First-principles data

[r²SCAN] MgSO4 (Pnma) (remark: without LO-TO splitting): highest phonon wavenumber at q = 0 (without LO–TO splitting) = 1259 cm⁻¹ [expt.: highest zone-centre phonon 1256 cm⁻¹ (powder, Raman spectroscopy)]
[r2SCAN+D3(BJ)-ATM] Cu2AlInO4 (R-3m) (remark: without LO-TO splitting): highest phonon wavenumber at q = 0 (without LO–TO splitting) = 795 cm⁻¹
[r2SCAN+D3(BJ)] TeAsBr (P3m1) (remark: without LO-TO splitting): highest phonon wavenumber at q = 0 (without LO–TO splitting) = 237 cm⁻¹
[EAM (force field)] TaPt2Ni (I-4m2) (remark: without LO-TO splitting): highest phonon wavenumber at q = 0 (without LO–TO splitting) = 203 cm⁻¹